Values from experiment

[experimental] Re6H12Pb3C2S2N4O26 (P-421m, Z = 2, 292 K, diffraction): unit cell volume = 1524 Å³, or 13.85 Å³ per atom
[experimental] Ba17Dy16Zn8Pt4O57 (I4/m, 204 atoms per cell, diffraction): unit cell volume = 3005 Å³, or 14.73 Å³ per atom
[experimental] Pd3In7 (Ru3Sn7 type, Im-3m, 40 atoms per cell, grown from In flux, powder XRD): unit cell volume = 837.9 Å³, or 20.95 Å³ per atom
[experimental] RbUSO6F (Pca21, 120 atoms per cell, diffraction): unit cell volume = 1966 Å³, or 16.38 Å³ per atom
[experimental] HgO (Imm2, Z = 2, diffraction): unit cell volume = 64.51 Å³, or 16.13 Å³ per atom
[experimental] MnF2 (rutile type, P42/mnm, Z = 2): unit cell volume = 79.06 Å³, or 13.18 Å³ per atom
[experimental] YOF (R-3m, hexagonal axes, Z = 6, diffraction): unit cell volume = 235.9 Å³, or 13.10 Å³ per atom
[experimental] Cs12NbIn6As9 (P-1, Z = 2, 293 K, diffraction): unit cell volume = 2046 Å³, or 36.54 Å³ per atom